Calculated properties

## RbK₂CoO₄ (I4̄2m, #121)
r2SCAN+U results
energy above hull (E_hull): 88 meV/atom
density ρ: 3.21 g/cm³

## Ba₃In₂Sn₃ (Cmcm, #63)
r2SCAN results
plasma frequency ω_p: 1.44 eV
rms electron group velocity at E_F: 3.52 ×10⁵ m/s
product of resistivity and mean free path: 90.3 ×10⁻¹⁶ Ω m²
plasma frequency along the direction where it is lowest: 1.19 eV
Drude plasma energy (maximum over directions): 1.57 eV
resistivity–mean free path product along the best axis: 79.7 ×10⁻¹⁶ Ω m²

## Li₂PtO₃ (C2/m, #12)
SevenNet-l3i5 (machine-learned potential) results
lowest zone-centre optic mode frequency (negative when imaginary): 127.8 cm^-1

## TbPtSi (Pnma, #62)
r2SCAN results
bulk resistivity times mean free path along the axis where the product is largest: 24.4 ×10⁻¹⁶ Ω m²

## Ba₃In₂GeSi (Imm2, #44)
r2SCAN results
closest In–Si contact distance: 2.70 angstrom
closest In–Ge contact distance: 2.73 angstrom
closest Ba–Ge contact distance: 3.54 angstrom
closest Ba–In contact distance: 3.55 angstrom

## RbAg₂SbSe₄ (I4̄2m, #121)
r2SCAN+rVV10 shifted to the HSE06 gap results
refractive index at 589 nm (E ⊥ c): 4.10
n (E ∥ c, λ = 589 nm): 3.24

## Tl₂PdI₂Cl₄ (C2/m, #12)
r2SCAN+rVV10 results
formation energy: -0.80 eV per atom

## Ni2In-type MnPtGa
SCAN results
remark: in its own antiferromagnetic order
net spin moment: 0.00 Bohr magnetons per atom
experiment: saturation moment per atom = 0.8767 μB (Ni2In type, powder, 4 K, VSM magnetometry)

## AuAsS (Pca2₁, #29)
HSE06 + spin-orbit coupling results
intrinsic S at T = 600 K (DOS scattering model): -485 μV K⁻¹
intrinsic S at T = 900 K (DOS scattering model): -288 μV K⁻¹

## Fe₃Rh₂Ir₄ (C2/m, #12)
r2SCAN results
3d orbital population per Fe atom (occupied states): 6.5
Fe 3d-band center vs. E_F (occupied states): -3.45 eV
4d orbital population per Rh atom (occupied states): 8.2
Rh 4d-band center vs. E_F (occupied states): -3.26 eV
5d orbital population per Ir atom (occupied states): 8.0
Ir 5d-band center vs. E_F (occupied states): -3.53 eV

## ScHfAu₆ (Pmm2, #25)
r2SCAN results
Sc 3d partial density of states at the Fermi level per eV per Sc atom: 0.53
Hf 5d partial density of states at the Fermi level per eV per Hf atom: 0.78
Au 5d partial density of states at the Fermi level per eV per Au atom: 0.063

## Ni3Pt4Al (I4/mmm)
r2SCAN results
unscreened Drude plasma energy: 4.74 eV
minimum unscreened ħω_p over polarizations: 4.09 eV
plasmonic figure of merit −ε′/ε″ at 633 nm: 0.41
solar absorptance α_s (opaque): 32 %
visible light transmission (VLT) through a 10 nm film: 20 %
spectral width of the hyperbolic regime: 0.00 eV